DFT results

BaMoO6Sb (space group No. 149) was studied in r2SCAN+U, where its VB1–VB2 splitting in the spin channel of the VBM equals 1.65 eV. Within r2SCAN, C2O4Zn (space group No. 14) is found to have a zz component of the Zn electric-field-gradient tensor in its principal axis system of -8.10 ×10²¹ V/m², a η of the EFG at Zn of 0.71, an abs(C_Q) for Zn of 23.9 MHz, a Zn NQR frequency ν_NQR (highest line) of 6.63 MHz, a zz component of the C electric-field-gradient tensor in its principal axis system of 3.97 ×10²¹ V/m² and a η of the EFG at C of 0.35. Within r2SCAN, AlBiBr6 (space group No. 148) is found to have a formation energy of -1.1 eV atom⁻¹. Within PBEsol, ordered Ti2NiSi1.5Ge0.5 (space group No. 38) is found to have an atomic volume of 14 Å³/atom. Within r2SCAN, a neutral Ga vacancy defect (Vac_Ga) (site 2 of 8) in ordered GaAs0.875Sb0.125 (space group No. 6) (periodic cell with 32 atoms) is found to have a mean outward NN displacement Δr around the defect of -0.267 Å and a maximum host-atom displacement of 0.535 Å. AsCrS3 (space group No. 62) was studied in r2SCAN+rVV10, where its average Cr Bader charge equals 1.39 e, its average As Bader charge equals 0.90 e and its average S Bader charge equals -0.77 e. Within band alignment in G0W0 (on r2SCAN's bands), a (010) slab of Mg3N4W (space group No. 6) (remark: a learned potential puts a cut that couldn't be used 0.30 J/m² lower) is found to have an ionisation energy of the most stable surface (G₀W₀) of 6.62 eV and a depth of the G0W0 quasiparticle conduction band edge below the vacuum level of 1.85 eV. As measured, SnS0.9Se0.1 (alloy, orthorhombic, Pnma) has a smallest direct gap of 1.26 eV (film, UV-Vis transmission). A random alloy of SnS0.9Se0.1 (space group No. 62) was studied in HSE06, where its theoretical band gap equals 1.2 eV.